First-principles data

[HSE06] Pt in place of Ni at the interface of NiSi(101) on Si(111), 1.95×10¹⁴ per cm² (remark: an idealized interface; the same calculation in r2SCAN failed its lab check): electron barrier height = 0.48 eV, Schottky barrier height for holes = 0.68 eV
[r2SCAN] Al4Zr3C6 [No. 166]: electron-phonon coupling parameter λep = 0.22, relative contribution of the three lowest phonon branches to λ = 11 %, superconducting transition temperature = 0.00 K, anisotropic superconducting transition temperature = 0.00 K, electronic specific heat coefficient γ including electron-phonon enhancement = 5.6 mJ/(K² mol of formula units), density of states at the Fermi level for both spins = 0.15 per eV per atom
[r2SCAN] Zn4Pt3PdCa2 [No. 115]: volume-normalised absorption cross-section of a small spherical particle in water over 400–700 nm = 21 μm²/μm³, volume-normalised absorption cross-section of a small spherical particle in water over 700–1350 nm = 4.7 μm²/μm³
[HSE06] Li2NaO3 [No. 155]: E_f = -1.2 eV per atom
[r²SCAN+rVV10 with HSE06 band edges] LaLuO3 (001) (Pnma) deposited on PbZrO3 (100) (Pbam): VBO (LaLuO3 relative to PbZrO3) = -1.62 eV, CBO (LaLuO3 relative to PbZrO3) = 1.40 eV
[r²SCAN+rVV10 shifted to the HSE06 gap] C13H18N8 [No. 2]: direct absorption onset at α = 1 μm⁻¹ = 4.16 eV, calculated absorption edge offset above Eg = 0.11 eV, direct absorption onset at α = 10 μm⁻¹ = 4.30 eV, α_direct at λ = 589 nm = 0.00 per μm, theoretical maximum power conversion efficiency of a 0.5 μm thick solar cell from direct absorption = 0.0 %
[r2SCAN] SnScAgSe3 [No. 63]: bandgap pressure coefficient αP = -159 meV/GPa, calculated band-gap deformation potential dE_g/d ln V = 5.43 eV, bulk modulus under hydrostatic loading = 34.1 GPa
[r2SCAN] Ta2Li16ON8 [No. 148]: rms displacement of Li along c at 298 K = 0.107 angstrom, rms thermal displacement of Li atoms normal to the c axis at 298 K = 0.107 angstrom, rms displacement of Ta along c at 298 K = 0.058 angstrom, rms thermal displacement of Ta atoms normal to the c axis at 298 K = 0.055 angstrom, rms displacement of O along c at 298 K = 0.075 angstrom, rms thermal displacement of O atoms normal to the c axis at 298 K = 0.078 angstrom
[r2SCAN] double perovskite NbAlSr2O6, (1 0 0) slab: E_surf = 1.4 J m⁻²
[HSE06] In6S7 [No. 11]: calculated band gap = 0.8 eV [experiment: band gap = 0.64 eV (single crystal, electrical conductivity and Hall coefficient against temperature)]
[r2SCAN] Al2Ga2Nd [No. 139]: average net Bader charge per Nd atom = 1.39 e, average net Bader charge per Ga atom = -1.81 e, average net Bader charge per Al atom = 1.11 e
[r2SCAN] In4MgCa2Ba [No. 166]: g(EF) = 0.33 per eV per atom
[r2SCAN] Ir7Rh2La3 [No. 166]: stiffness coefficient c11 = 289 GPa, stiffness coefficient c12 = 168 GPa, stiffness coefficient c13 = 131 GPa, stiffness coefficient c33 = 328 GPa, stiffness coefficient c44 = 51.2 GPa, stiffness coefficient c14 = 17.1 GPa
[r2SCAN] Al3CuZr3Ge2 [No. 189]: V/N = 17 Å³/atom
[r2SCAN] Ca2Pt2Zn [C2/c]: optical dielectric constant (real part, 633 nm) = -0.05, ε″(633 nm) = 13
[r²SCAN+U+rVV10] TiAuF6 [No. 12]: AFM–PM transition temperature TN = 19 K, TMF = 34 K, ΘCW = -32 K, energy span of the magnon dispersion = 18 meV, largest spin-wave velocity = 14 km/s
[r2SCAN] Pd4Yb3Ge4 [No. 71] (remark: the magnetic order is undecided): maximum magnetic moment on an individual atom = 0.34 μ_B, volume magnetization μ0M = 0.04 T, unsigned degree of spin polarisation at EF = 42 %, min(E_non-FM) − EFM = 0.0 meV per magnetic atom
[r²SCAN+rVV10] C26H40O2 [No. 2]: per-atom electron population of the occupied C(2p) states = 3.0, occupied C 2p band center relative to the valence band maximum = -5.02 eV, per-atom electron population of the occupied H(1s) states = 0.7, occupied H 1s band center relative to the valence band maximum = -5.34 eV, per-atom electron population of the occupied O(2p) states = 4.3, occupied O 2p band center relative to the valence band maximum = -5.08 eV
[r2SCAN] MgNi2Ga [Fm-3m], (210) surface, no spin: E_surf = 1.6 J m⁻²
[r²SCAN0] InVSbF6 [No. 143], ↑↑ spin arrangement: maximum spin magnetic moment on a single atom = 2.709 μ_B
[r²SCAN+rVV10] PbS3 [No. 11]: energy above the convex hull = 84 meV per atom, cohesive energy per atom = 3.33 eV per atom, ρ = 4.95 g/cc, formation enthalpy with spin-orbit coupling = -0.205 eV per atom
[r2SCAN] Sn2FeLa6S14 [No. 143]: bulk modulus divided by modulus of rigidity = 2.55, speed of longitudinal sound waves = 4.37 km/s, shear wave velocity = 2.22 km/s, Debye velocity = 2.49 km/s, θ_Debye = 255 K, minimum lattice thermal conductivity κ_min = 0.58 W m-1 K-1
[r2SCAN] ZnLi2GeS4 [No. 7], temp. 300 K: phonon thermal conductivity in the a direction inside one 100 nm grain = 4.6 W m-1 K-1, intragrain lattice thermal conductivity along b for a grain size of 100 nm = 3.5 W m-1 K-1, single-grain lattice thermal conductivity κl (c axis, 100 nm grain) = 3.9 W m-1 K-1
[r2SCAN] Nb2Te2S [No. 11]: per-atom electron population of the occupied S(3p) states = 4.4, band center ε_3p − EF of occupied S states = -4.12 eV
[r²SCAN+rVV10] UCuLiTe3 [No. 11]: abs(m_spin) on U (SOC) = 2.08 μ_B
[r2SCAN] ordered MgTe0.5S0.5 [No. 160]: NLO coefficient d_powder = 3.76 pm/V, d_max for E(2ω) ∥ E(ω) = 5.15 pm/V, nonlinear optical Miller delta δM = 0.088 pm/V
[r2SCAN] RuCoScGe [No. 216]: shortest Co–Ge bond length = 2.61 angstrom, shortest Sc–Co bond length = 2.61 angstrom, shortest Sc–Ru bond length = 2.61 angstrom
[HSE06] C4H7N3O5S [No. 9]: calculated band gap = 4.8 eV
[r2SCAN] MoDyO4F [No. 14]: per-atom electron population of the occupied Dy(5d) states = 1.1, occupied Dy 5d band center relative to the valence band maximum = -2.97 eV, per-atom electron population of the occupied Mo(4d) states = 3.4, occupied Mo 4d band center relative to the valence band maximum = -3.65 eV, per-atom electron population of the occupied O(2p) states = 4.7, occupied O 2p band center relative to the valence band maximum = -1.91 eV
[r²SCAN+rVV10 shifted to the HSE06 gap] SrHgGeS4 [Ama2]: static refractive index n(0) = 2.37, high-frequency dielectric constant = 5.60, index of refraction at 589 nm = 2.50, birefringence Δn at long wavelengths = 0.223, Δn at 589 nm = 0.258, Abbe number = 14
[r2SCAN] PdHoLaSe3 [No. 11] (remark: 4f levels left out): energy above the convex hull = 25 meV per atom, ρ = 7.40 g/cc
[r²SCAN+U] Co2O3H3Br [No. 12], temp. 300 K: ω at 50% κph accumulation = 58 cm⁻¹, ω at 90% κph accumulation = 115 cm⁻¹